DFT results

ordered Cd0.5Hg0.5Se [#122] by GGA-PBEsol → V/N 28.5 Å3/atom
Ti3As4 [#220] by GGA-PBEsol → V/N 16.3 Å3/atom
Ni14TiSc [#123] by r²SCAN → V/N 11.2 Å3/atom
NiCuNbTa [#99] by r²SCAN → V/N 14.7 Å3/atom
PtNO2F6 [#65], under 3 GPa by rVV10 → V/N 11.9 Å3/atom
CuTlO [#142] by r²SCAN+U → V/N 18.5 Å3/atom
CuCoLaGe2 [#119] by r²SCAN → V/N 17.9 Å3/atom
Nb2Pt [P4/nmm] by WC → V/N 16.9 Å3/atom
AlGa2InSe6 [#15] by DFT-LDA → V/N 23.0 Å3/atom
CrPd [P4/mmm] by SOGGA → V/N 13.2 Å3/atom
Zr2HfGeO8 [I-4], 1 + 1 superlattice by GGA-PBEsol → V/N 10.8 Å3/atom
La4MnOS6 [P63mc] by r²SCAN → V/N 22.4 Å3/atom [expt.: volume 22.12 Å³/atom (diffraction)]
Sc5Sb [#65], under 0.5 GPa by GGA-PBEsol → V/N 22.2 Å3/atom
WScMg2O6 [#146] by r²SCAN → V/N 10.9 Å3/atom
In2Zn2ZrHf3 [#107] by PET-OMAD-S (machine-learned potential) → V/N 19.2 Å3/atom
HgPr [#221] by r²SCAN → V/N 28.4 Å3/atom [expt.: volume 27.41 Å³/atom (diffraction)]
CrSeI [P3m1] by r²SCAN+rVV10 → V/N 25.8 Å3/atom
C10H24CoN2O16S2 [P-1] by r²SCAN+U+rVV10 → V/N 8.7 Å3/atom
Ta9N8 [#187] by r²SCAN → V/N 11.4 Å3/atom
CrMgN2 [#194] by PET-OMat-S (machine-learned potential) → V/N 8.6 Å3/atom
V1.5Mo1.5Si [#223], substitutionally disordered alloy by r²SCAN → V/N 13.7 Å3/atom
Ra2Ti6O11N2 [Cm] by r²SCAN → V/N 13.1 Å3/atom
CrK2RbF8 [#10] by r²SCAN+U → V/N 16.3 Å3/atom
TiS2 [P63/mmc] by rev-vdW-DF2 → V/N 19.0 Å3/atom [expt.: TiS2 (C2/m): volume 39.12 Å³/atom (diffraction)]
InCu4Dy [#216] by PET-OMat-S (machine-learned potential) → V/N 15.7 Å3/atom
Ga5PAsSb3 [R3m], -1.6% biaxial strain in the (10-10) plane by PET-OMAD-S (machine-learned potential) → V/N 25.0 Å3/atom
BiLu2Te [#166] by GGA-PBEsol → V/N 27.6 Å3/atom
CrP4 [#15] by r²SCAN+D4 → V/N 15.3 Å3/atom
VZrSe2Te2 [#156] by DFT-LDA → V/N 22.9 Å3/atom
InSn [P-3m1], 4 + 4 superlattice by HSE → V/N 26.9 Å3/atom
PbSnZn2Sb4 [#82] by HSE → V/N 32.4 Å3/atom
La12Ir5Pt2 [C2/m] by r²SCAN → V/N 31.2 Å3/atom